Crystal	Symmetry	Case	Theory	Remark	Result	observed
Zr2Ru5AlSi2	P4/mbm	-	r2SCAN	-	rigidity modulus 109 GPa; Young's modulus E 281 GPa; Poisson's ratio σ 0.28; density 8.55 g/cm³; modulus of hydrostatic compression 215 GPa; universal anisotropy index A^U 0.10	-
cubic Gd2O3(110) covered by tetragonal Ti5Te4(110)	-	-	r2SCAN+rVV10	this method failed a lab check: work of separation	ideal work of separation 1.09 J m-2	-
Ba2NiRhBi4	Amm2, no. 38	-	r2SCAN+rVV10	-	Ni–Bi nearest-neighbor distance 2.57 angstrom; Rh–Bi nearest-neighbor distance 2.66 angstrom; Ba–Bi nearest-neighbor distance 3.62 angstrom	-
Ir4Au2B3	Amm2, no. 38	-	r2SCAN	-	ratio of absorption cross-section to particle volume for a small sphere suspended in water at wavelengths of 400 to 700 nm 14 μm²/μm³; ratio of absorption cross-section to particle volume for a small sphere suspended in water at wavelengths of 700 to 1350 nm 6.0 μm²/μm³	-
palladium silicide	I4/mmm, no. 139	-	r2SCAN	-	polycrystalline shear wave velocity 2.369 km s⁻¹; Debye temperature Θ_D from the average sound velocity 329.2 K	Pd2Si (P-62m): Debye temperature = 337 K (calorimetric, low-temperature specific heat)
C32H18F4	P-1, no. 2	-	r2SCAN+rVV10	-	effective mass m_n* for electrons 12° away from the a axis 4.2 m0; effective electron mass at 18° to the b* axis 7.7 m0	-
Sr2Cu4SnSb3	P-4m2, no. 115	-	r2SCAN	-	Poisson's ratio σ 0.33; density 6.81 g/cm³; modulus of hydrostatic compression 66.8 GPa	-
lead bromide	R-3m, no. 166	-	HSE06	-	computed E_g (direct) 3.414 eV	PbBr2 (Pnma): band gap = 4.1 eV (8 K, two-photon excitation spectroscopy)
Ta5Nb4Mo	P4/mmm, no. 123	-	r2SCAN	-	volume per atom 17.8 Å³ per atom	-
LaNi4Sn12	Im-3	-	r2SCAN	-	rigidity modulus 31.8 GPa; Young's modulus E 84.2 GPa; Poisson's ratio σ 0.33; density 7.71 g/cm³; modulus of hydrostatic compression 80.5 GPa; universal anisotropy index A^U 0.82	-
Fe6Ga	R-3m, no. 166	(11-23) facet	r2SCAN	-	surface energy σ 2.39 J m-2	-
PbCdZnF6	P-31c, no. 163	-	r2SCAN	-	formation energy -2.51 eV atom⁻¹	-